DFT results

| Formula | Space group | Case | Theory | Result | measured |
|---|---|---|---|---|---|
| hexagonal Cu4Y3Ge2 | P-62m, hexagonal | - | r2SCAN meta-GGA | average QTAIM charge of Y 1.64 e; average QTAIM charge of Cu -0.48 e; average QTAIM charge of Ge -1.50 e | - |
| hexagonal InY2 | P63/mmc, hexagonal | ε_[1-100] = +1.2%, uniaxial | r2SCAN meta-GGA | cell volume per atom 28.5 Å³ per atom | unstrained InY2 (P63/mmc): volume 28.26 Å³/atom (diffraction) |